{"compound": "Zn₂SSe", "space_group": "P4̄m2", "system": "biaxial ε∥ = +4.5%, (001) plane", "method": "DFT (LDA)", "E(ε) − E(0) [meV/atom]": 21.69, "mean in-plane stress σ∥ (positive = tensile) [GPa]": 3.685}
{"compound": "ScPdIn", "space_group": "P6̄2m", "method": "DFT (r2SCAN)", "crystal density [g/cm^3]": 7.63, "E_hull (compound itself excluded from the hull) [meV/atom]": -11, "E_coh [eV/atom]": 4.32, "D(EF) [per eV per atom]": 0.68}
{"compound": "cubic GaAs", "system": "ε_[001] = +1.5%, uniaxial", "method": "DFT-PBEsol", "harmonic average of the effective mass of holes over crystal directions [m₀]": 0.050, "E(ε) − E(0) [meV/atom]": 1.225, "tension-positive uniaxial stress [GPa]": 1.189, "measured": "unstrained GaAs (F-43m): hole mass = 0.51 m_e (density-of-states)"}
{"compound": "TiSSe", "space_group": "R3m", "system": "two-dimensional crystal, layer number N = 1", "method": "PBE+D3(BJ)", "energy of cleavage [J m⁻²]": 0.47}
{"compound": "ScBeAl", "space_group": "R3̄m", "method": "DFT-PBE", "average volume per atom [Å3/atom]": 15.7}
{"compound": "C in 4 nm of Ga18In18N36", "method": "VASP (HSE06 on PBE+U geometries)", "Et − Ev [eV]": 0.8991, "log10 of the SRH recombination lifetime [s]": -9.05, "η_IQE(J = 1000 A/cm²) [%]": 8.15}
{"compound": "Y₂Ru", "space_group": "Pnma", "method": "DFT (r2SCAN)", "ΔEf [eV/atom]": -0.28}
{"compound": "Zr₂B₂C", "space_group": "R3̄m", "method": "PBEsol, at 300 K with vibrations", "PBEsol volume at 300 K including vibrational effects [Å3/atom]": 11.25}
{"compound": "Eu₃B₂N₄", "space_group": "Immm", "method": "DFT (r2SCAN)", "bulk modulus [GPa]": 70}
{"compound": "Na₃PSe₄", "space_group": "I4̄3m", "system": "constrained to the Na₃SbSe₄ lattice", "method": "DFT-PBE", "low-frequency dielectric constant": 17.1}
{"compound": "NaGeI₃", "space_group": "R3c", "method": "r²SCAN+rVV10", "average volume per atom [Å3/atom]": 36.3}
{"compound": "TlPaO₃", "space_group": "Pm3̄m", "method": "DFT (r2SCAN)", "crystal density [g/cm^3]": 9.57, "E_coh [eV/atom]": 6.34}
{"compound": "PbZn₂S₂", "space_group": "P3m1", "system": "wavelength: 555, thickness: 200", "method": "PBEsol, from the optical spectrum", "free-carrier plasma energy [eV]": 2.50}
{"compound": "KNaSn₄", "space_group": "F4̄3m", "method": "r²SCAN, from the optical spectrum", "free-carrier plasma energy [eV]": 8.05}
{"compound": "AlB2-type LuB2", "space_group": "P6/mmm", "method": "DFT-PBEsol", "a [angstrom]": 3.216, "unit-cell parameter c [angstrom]": 3.657, "crystal density [g/cm^3]": 9.969, "⟨dNN⟩ [angstrom]": 2.106, "average nearest-neighbor distance around Lu (CN = 12) [angstrom]": 2.606, "measured": "a = 3.239, c = 3.694 Å (hexagonal AlB2 type, powder XRD), density = 9.76 g/cm³ (AlB2 type, calculated from lattice constants)"}
{"compound": "alpha-GeSe", "space_group": "Pnma", "system": "sheet, 2 layers", "method": "HSE06@PBE", "computed energy band gap [eV]": 1.57, "measured": "GeSe (Pnma): band gap = 1.26 eV (nanostructure, 4 layers, diffuse reflectance)"}